Calculated properties

Calculations on Mg(Er) in elpasolite ErNaCs2Cl6 (in the growth that favours it most) with r2SCAN+rVV10 with HSE06 band edges (remark: further charges may be stable) yield an E_f(q = +1, EF = E_VBM) of 1.02 eV, an E_f(q = 0, EF = E_VBM) of 0.75 eV and an E_f(q = -1, EF = E_VBM) of 2.78 eV. With r2SCAN+rVV10, we obtain for TiPt3Sb5 (titanium platinum antimonide) in P2_1/c (remark: the magnetic order is undecided) a max. atomic moment of 0.46 μB, a magnetic polarization J of 0.00 T, an abs(P(EF)) of 0.00 % and an energy change from FM to the most stable non-FM ordering of -1 meV per magnetic atom. With r2SCAN, we obtain for Ti3MgLa2Sr2O12 in P2_1/c an electron density-of-states effective mass of 1.2 mₑ, an effective conduction band density of states (300 K) of 3.4e+19 cm⁻³, a ΔE to next CB of 0.22 eV, an effective mass of a hole (m*h) of 2.8 mₑ, a m*_DOS,h of 5.0 mₑ and an effective density of states in the valence band at 300 K of 2.8e+20 cm⁻³. Calculations on Hf2Ti2Al3 intermetallic in P6/mmm with HSE06 yield an elastic stiffness constant C33 of 226.5 GPa, an elastic stiffness constant C44 of 103.2 GPa, a Hill-averaged Poisson ratio of 0.185, a longitudinal acoustic velocity (polycrystalline average) of 5.947 km/s, a polycrystalline transverse sound velocity of 3.697 km/s and a Debye temperature from elastic constants of 466.0 K. With r2SCAN, we obtain for Ag6CrSiO8 in I41/amd a CIELAB lightness L* of 57, a color coordinate a* of 6, a CIELAB b* (+ yellow, − blue) of -4 and a chroma in the CIE L*a*b* colour space of 7. With r2SCAN, we obtain for tantalum diboride in I4_1/amd a volume per atom of 9.1 Å3/atom. In experiments on TaB2 (P6/mmm), the volume is 8.81 Å³/atom (diffraction). With r2SCAN, we obtain for the Zn(Al)–Ca(Al) complex in α-alumina (remark: the host may rearrange around Ca_Al–Zn_Al(+2); the host may rearrange around Ca_Al–Zn_Al(+1)) a (2+/+) CTL above the VBM of -0.22 eV. With r2SCAN+U, we obtain for TiWO4 (titanium tungsten oxide) in Cmmm a ρ of 7.41 g/cm3.